* monoclinic Ag4ScF7 [#12]: r2SCAN shifted to the HSE06 gap n(0) 1.72, electronic contribution to the dielectric constant 2.96, real refractive index (589 nm) 1.76, optical anisotropy Δn in the long-wavelength limit 0.065, Δn at 589 nm 0.071, absorption threshold for vertical transitions at α = 1 μm⁻¹ 3.14 eV
* cubic LiCa2MnH6 [#225]: r²SCAN avg. Bader charge (Li) 0.86 e, avg. Bader charge (Ca) 1.43 e, avg. Bader charge (Mn) 0.38 e, avg. Bader charge (H) -0.68 e
* orthorhombic AgCu5Sn2 [#25]: r²SCAN average volume per atom 14.9 Å³/atom
* trigonal SrInAs [#156]: r2SCAN+rVV10 shifted to the HSE06 gap refractive index at 589 nm (E ⊥ c) 4.65, refractive index n in the crystallographic c direction at λ = 589 nm 4.21
* rhombohedral GeSbSe3 [#148]: rVV10 formation energy from the elements -0.24 eV atom⁻¹
* α-quartz silicon(IV) oxide [#154], pair made of fluorine on the oxygen site and carbon on the oxygen site: HSE (remark: C_O–F_O(+1) has rearranged away from the named sites) metastable E(2+/+) - E_VBM 0.91 eV, metastable E_CBM - E(2+/+) 6.87 eV
* monoclinic SrTi(PO4)2 [#15], CB electrons: r2SCAN+SOC 300 K Seebeck coefficient when doped to 1e+18 carriers per cubic centimeter -753 μV/K, 300 K Seebeck coefficient when doped to 1e+19 carriers per cubic centimeter -555 μV/K, 300 K Seebeck coefficient when doped to 1e+20 carriers per cubic centimeter -356 μV/K, 300 K Seebeck coefficient when doped to 1e+21 carriers per cubic centimeter -154 μV/K
* rhombohedral K3Pm3ThSe8 [#166]: r2SCAN+rVV10 average volume per atom 32.1 Å³/atom
* orthorhombic YAsS [#62]: r2SCAN+SOC (remark: The undoped crystal's own electrons and holes change the coefficient by 10 μV/K or more up to 10¹⁹ per cm³ at 300 K, up to 10¹⁹ at 600 K and up to 10²⁰ at 900 K, and the second set's often at heavier doping and lower temperature too. Those values, of which some even have their sign reversed, hang on the gap, and on giving electrons and holes the same relaxation time. r2SCAN usually makes a gap too narrow) σ/τ at zero doping and T = 300 K 2.3 ×10¹⁸ per Ω m s, σ/τ at zero doping and T = 600 K 9.0 ×10¹⁸ per Ω m s, σ/τ at zero doping and T = 900 K 17 ×10¹⁸ per Ω m s
* (0001)-oriented Y3Si5 contact on (111)-oriented silicon, with antimony substituted for silicon at the interface, 1.3×10¹⁴ per cm²: HSE (remark: a lone dopant may differ; an idealized interface; the same calculation in r2SCAN failed its lab check) ΦBn 0.06 eV, SBH for holes 1.09 eV
* Tl2BiP2S7 [C2/c]: optB88-vdW average volume per atom 26.1 Å³/atom; vs observed: volume 25.30 Å³/atom (175 K, diffraction)
* K2PrCl5 [Pnma]: r2SCAN+rVV10 a-axis electron effective mass 1.9 m_0, electron effective mass along the b axis 4.3 m_0, me*[001] 7.9 m_0
* BaCu2SnSe4 [Ama2]: r2SCAN+rVV10 and r2SCAN frequency of the most intense IR-active phonon 116 cm^-1, integrated intensity of the strongest infrared absorption band 120 km/mol, total integrated IR intensity 1012 km/mol, wavenumber of the highest-lying longitudinal polar phonon 248 cm^-1
* Mo3Pd2N [P4132], (111) surface, ending in Pd over Mo3N: r²SCAN work function Φ 4.14 eV
* monoclinic niobium diarsenide [#12]: r²SCAN theoretical density 7.38 g cm⁻³, energy relative to competing phases -80 meV per atom, cohesion energy 4.67 eV atom⁻¹, density of states at the Fermi energy 0.07 per eV per atom; vs observed: density 7.41 g/cm³ (monoclinic)
* rhombohedral Ba4Ta2WO12 [#160], at 600 K: r²SCAN lattice thermal conductivity along the a axis 2.1 W/m-K, LTC along the b-axis 2.1 W/m-K, c-axis lattice thermal conductivity 1.3 W/m-K